Q: What does RS-DDH give for a Ge atom occupying a Sb lattice site (Ge_Sb) in Sb₂VO₅ [P1̄, #2] (substitution level 1/8) (remark: doubtful)?
A: The calculated widest gap near the Fermi level is 1.236 eV and the calculated gap between filled and empty levels is 1.236 eV.

Task: estimate the HSE06 result for a Sc atom occupying a Ca lattice site (Sc_Ca) (4-fold site) in PdCa₄N₂ [Cmcm, #63] (substitution level 1/16).
Answer: calculated widest gap near the Fermi level 0.345 eV and calculated gap between filled and empty levels 0.000 eV

Task: estimate the CAM-B3LYP result for a neutral Se antisite on the Pb site (Se_Pb) in Pb₂MgS₂Se [P3̄m1, #164] (24 atoms/cell) (remark: doubtful: the k-points may have missed a band edge, or a crossing of bands).
Answer: calculated widest gap near the Fermi level 3.579 eV and calculated gap between filled and empty levels 3.579 eV

Task: estimate the HSE06 result for Cs3ReO4 [I-42m].
Answer: calculated widest gap near the Fermi level 3.147 eV and calculated gap between filled and empty levels 3.147 eV

Task: estimate the r²SCAN+rVV10 result for a neutral O vacancy (site 2 of 4) in Na2MnSiO4 [Pc] (32-atom cell).
Answer: calculated widest gap near the Fermi level 2.402 eV and calculated gap between filled and empty levels 2.402 eV

As measured, undoped Sr3NBi (Pm-3m) has a band gap of 0.89 eV (powder, diffuse reflectance).
Task: estimate the r²SCAN+rVV10 result for a S atom occupying a N lattice site (S_N) in Sr₃NBi [Pm3̄m, #221] (substitution level 1/7).
Answer: calculated widest gap near the Fermi level 0.801 eV and calculated gap between filled and empty levels 0.000 eV

Task: estimate the DD-PBE0 result for Cd₄Se₃Te [P3m1, #156].
Answer: calculated widest gap near the Fermi level 0.854 eV and calculated gap between filled and empty levels 0.854 eV

Task: estimate the HISS result for a neutral Au-on-I antisite in Sr4AuN2I [R-3m] (32-atom cell).
Answer: calculated widest gap near the Fermi level 1.521 eV and calculated gap between filled and empty levels 1.521 eV